| compound | symmetry | case | method | remark | result | experiment |
|---|---|---|---|---|---|---|
| Hf3Zr3VBi2 | P-62m | - | DFT-r2SCAN | - | formation energy -0.19 eV/atom | - |
| TaPd2 | Immm | -2.25% biaxial strain in the (100) plane, other dimensions held | DFT-HSE06 | without LO-TO splitting | highest zone-center phonon 233 cm-1 | - |
| FeCo3Si2 | C2/m | - | DFT-PBEsol | - | formation energy -0.46 eV/atom | - |
| MgHg2STe2 | Cm | - | PET-OMAD-S (machine-learned potential) | - | lowest optical phonon at the zone centre (negative if imaginary) 19.16 cm⁻¹ | - |
| HgPbSe2 | P-4m2 | - | DFT-PBEsol | - | formation energy -0.22 eV/atom | - |
| MnCoB2 | Pmc21 | - | AM05 | doubtful: it includes the strain energy of another functional's geometry | formation energy -0.48 eV/atom | - |
| Sc3Zr2Cu3 | Immm | - | DFT-r2SCAN | - | states at the Fermi level per eV per atom of its element (Sc 3d) 0.87; states at the Fermi level per eV per atom of its element (Zr 4d) 1.00; states at the Fermi level per eV per atom of its element (Cu 3d) 0.14 | - |
| amorphous Zn65Sn22Al13 oxide | - | - | r2SCAN+rVV10 | a learned potential made the glass | density 5.610 g/cm³; Young's modulus 106.204 GPa; mean coordination of the cations 4.678; mean bond length 1.992 Å; formation energy -1.851 eV/atom | - |
| CsCaHF2 | P4/mmm | - | r2SCAN0 | - | computed widest gap near the Fermi level 6.618 eV; computed gap between filled and empty levels 6.618 eV | - |
| Ce4NpO10 | I4/mmm | - | DFT-r2SCAN | - | energy above hull 1 meV/atom; cohesive energy 6.96 eV/atom; density 7.93 g/cm³; formation energy with spin-orbit coupling -3.720 eV/atom | - |
| InAs (110) contacted by Ag | - | - | r2SCAN with HSE06 band edges | this method failed a lab check: a barrier's change between two contacts on one III–V crystal; this method failed a lab check: a barrier's change between two nitrides or other such compounds on Si or Ge | electron barrier -0.298 eV; hole barrier 0.547 eV | - |
| HfV6Ge6 | P6/mmm | - | DFT-r2SCAN | - | field gradient Vzz (Hf) -7.08 ×10²¹ V/m²; field gradient's asymmetry (Hf) 0.00; quadrupole coupling size (Hf) 577 MHz; highest NQR line (Hf) 124 MHz; field gradient Vzz (V) -6.25 ×10²¹ V/m²; field gradient's asymmetry (V) 0.69 | - |
| TaPt2 | Cmcm | - | DFT-r2SCAN | - | root mean square Fermi speed 0.58 ×10⁶ m/s; coupling weighted logarithmic mean phonon energy 9.6 meV; coupling weighted root mean square phonon energy 12 meV; lambda times mean square phonon energy 58 meV²; phonon energy below which half of lambda lies 10 meV; highest phonon energy 25 meV | - |
| AuGeAs2 | C2/m | (010) biaxial strain, ε = +0.75% | DFT-PBEsol | - | lowest optical phonon at the zone centre (negative if imaginary) 50.88 cm⁻¹ | - |
| CaInAlTe4 | P4/nbm | - | PET-MAD-S 1.6 (machine-learned potential) | - | lowest optical phonon at the zone centre (negative if imaginary) 45.10 cm⁻¹; mean lattice thermal conductivity at 300 K 1.102 W/(m K); lattice thermal conductivity across the c axis at 300 K 0.827 W/(m K); lattice thermal conductivity along the c axis at 300 K 1.653 W/(m K); mean lattice thermal conductivity at 300 K with a single isotope of each element 1.111 W/(m K) | - |
| K2NaFeBr6 | Fm-3m | - | mBEEF | not the ground state | volume 31.3 Å³/atom | - |
| ScSb3Te6 | R-3m | scheme: MBD-FI, parts: layers | HSE06+TS (on r2SCAN+rVV10's structures, with its gain from restacking) | - | exfoliation energy in HSE06+TS 18.0 meV/Å² | - |
| F-43m SiGe(110) on I41/amd HfSiO4(101) | - | - | r2SCAN+rVV10 with HSE06 band edges | - | valence offset (film less substrate) 3.04 eV; conduction offset (film less substrate) -3.24 eV | - |
| C14 Laves phase ZrFe2 | - | - | DFT-r2SCAN | - | magnetisation 0.95 T; spin polarisation at Fermi level 14 % | ZrFe2 (Fd-3m): saturation moment per atom 1.153 μB (single crystal, 4.2 K, saturation magnetization) |
| HfPtCuSi2 | I-4m2 | - | DFT-r2SCAN | - | volume 14.9 Å³/atom | - |
| Ca4GeN4 | P21/c | Li on the Ca site (Li_Ca), atomic position 4e: 0.42, 0.24, 0.46 | r2SCAN with HSE06 band edges | - | emission width at 300 K (electron capture at charge 0) 0.47 eV | - |
| F-43m VFeSb(110) on C2/m Sb2AsS2(20-1) | - | - | r2SCAN+rVV10 | - | work of separation 1.33 J/m²; shortest distance across 2.17 Å; interface dipole -0.03 eV | - |
| amorphous AlN | - | interstitial C, mean over sites | DFT-HSE06 | this method missed its lab check in oxides; a learned potential made the glass; only 2 of 6 sites gave a value | vertical level above valence band (charge 0 to -1) 3.76 eV; vertical level below conduction band (charge 0 to -1) -0.22 eV | - |
| ZrNi6Si4 | P-6m2 | - | HSE12s | - | density of states within about 0.4 eV of the Fermi level 0.358 states/eV per atom | - |